| compound | symmetry | case | observed | functional | result |
|---|---|---|---|---|---|
| FeCoAl2 | Fm-3m | treated as non-magnetic | - | r2SCAN | density 6.17 g/cm³; cohesive energy 4.47 eV/atom; states at Fermi level 0.54 per eV per atom |
| CsNa3Th2F12 | P-1 | - | - | r2SCAN | shear modulus 12.7 GPa; Young's modulus 33 GPa |
| LuCoGeH | P4/nmm | - | - | r2SCAN | density 9.82 g/cm³; energy above competing phases -31 meV/atom; cohesive energy 4.44 eV/atom; states at Fermi level 0.32 per eV per atom |
| K2S2O7 | P1 | - | K2S2O7 (C2/c): volume = 14.95 Å³/atom (diffraction) | r2SCAN | volume 16.2 Å³/atom |